How well do first-principles methods describe rhombohedral GeTe?

### Cohesive energy
| source | value | notes |
|---|---|---|
| measured | 589 kJ/mol, or 3.05 eV per atom | heats of formation |
| AFQMC | 3.163 eV/atom | calculated |
| the RPA on formation and cohesion (on r2SCAN's orbitals) | 3.04 eV/atom | calculated |
| AFQMC on cohesion (with the RPA's size correction) | 3.209 eV/atom | calculated |
| diffusion Monte Carlo on cohesion (with LDA's fixed nodes) | 3.06 eV/atom | calculated |
| GGA-PBE | 3.17 eV/atom | calculated |
| r²SCAN | 3.1 eV/atom | calculated |
| the RPA on formation and cohesion (on PBEsol's orbitals) | 2.95 eV/atom | calculated |
| r2SCAN+rVV10 | 3.33 eV/atom | calculated |

### Longitudinal speed of sound
| source | value | notes |
|---|---|---|
| measured | 3.3 km/s | polycrystal, resonant ultrasound spectroscopy |
| measured | 2.98 km/s | polycrystal, 300 K, resonant ultrasound |
| measured | 3.384 km/s | rhombohedral, ceramic, 300 K, ultrasonic flaw detector |
| GGA-PBEsol | 3.733 km/s | calculated |
| RPBE | 2.932 km/s | calculated |
| r2SCAN+rVV10 | 3.503 km/s | calculated |
| PW91 | 3.321 km/s | calculated |
| PET-OMat-S (machine-learned potential) | 3.067 km/s | calculated |
| r²SCAN | 3.262 km/s | calculated |
| MACE-MPA-0 (machine-learned potential) | 2.957 km/s | calculated |
| PET-MAD-S 1.6 (machine-learned potential) | 3.26 km/s | calculated |
| GGA-PBE | 3.321 km/s | calculated |
| rVV10 | 3.301 km/s | calculated |
| optB88-vdW | 3.349 km/s | calculated |
| vdW-DF-cx | 4.189 km/s | calculated |
| PET-OMAD-S (machine-learned potential) | 3.467 km/s | calculated |
| LDA | 3.831 km/s | calculated |

### Entropy at 300 K
| source | value | notes |
|---|---|---|
| measured | 89.2 J/(mol K) | standard entropy, 298 K |
| measured | 21.5 cal/(mol K) | standard entropy, 298 K |
| measured | 91.1 J/(mol K) | standard entropy, 298 K |
| measured | 89.956 J/(mol K) | standard entropy, 298 K |
| PET-OMAD-S (machine-learned potential) | 87.04 J/(K mol GeTe) | calculated |
| GGA-PBEsol | 89 J/(K mol GeTe) | calculated |

### Highest zone-center phonon (calculated without LO-TO splitting)
| source | value | notes |
|---|---|---|
| measured | 123 cm⁻¹ | Raman |
| measured | 127 cm⁻¹ | rhombohedral ferroelectric, Raman scattering |
| MACE-MPA-0 (machine-learned potential) | 140.3 cm⁻¹ | calculated |
| GGA-PBE | 137.6 cm⁻¹ | calculated |
| LDA | 128.9 cm⁻¹ | calculated |
| r2SCAN+rVV10 | 149.8 cm⁻¹ | calculated |
| SCAN | 127.2 cm⁻¹ | calculated |
| CHGNet 0.3.0 (machine-learned potential) | 46.56 cm⁻¹ | calculated |
| rSCAN | 160.9 cm⁻¹ | calculated |
| r²SCAN | 156.9 cm⁻¹ | calculated |
| HSE06 | 156.4 cm⁻¹ | calculated |
| HISS+SOC | 172.4 cm⁻¹ | calculated |
| GGA-PBEsol | 122.2 cm⁻¹ | calculated |
| PET-OMAD-S (machine-learned potential) | 107.5 cm⁻¹ | calculated |
| revPBE | 164.9 cm⁻¹ | calculated |
| WC | 122.9 cm⁻¹ | calculated |

### Lattice thermal conductivity at 300 K
| source | value | notes |
|---|---|---|
| measured | 3.37 W/(m K) | thermal conductivity, rhombohedral, polycrystal, 7.8e+20 carriers per cm³, 298 K, lattice part |
| measured | 7 W/(m K) | thermal conductivity, 300 K |
| measured | 3 W/(m K) | thermal conductivity, 1e+21 carriers per cm³, 300 K, lattice part, pristine, p-type |
| PET-MAD-S 1.6 (machine-learned potential) | 4.054 W/(m K) | calculated |
| GGA-PBEsol | 4.087 W/(m K) | calculated |
| r2SCAN+rVV10 | 4 W/(m K) | calculated |
| Boltzmann equation in PET-MAD, on a structure that the potential relaxed and DFT didn't, by the Boltzmann equation in a learned potential | 4.2 W/(m K) | calculated |
| Boltzmann equation in r2SCAN+rVV10 | 3.96 W/(m K) | calculated |
| r²SCAN | 3.365 W/(m K) | calculated |
| Boltzmann equation in the hybrid HSE06, by the Boltzmann equation in HSE06 | 4.24 W/(m K) | calculated |
| PET-OMAD-S (machine-learned potential) | 5.888 W/(m K) | calculated |

### Mean speed of sound
| source | value | notes |
|---|---|---|
| measured | 2.19 km/s | polycrystal, 295 K, ultrasonic pulse-echo |
| r2SCAN+rVV10 | 2.39 km/s | calculated |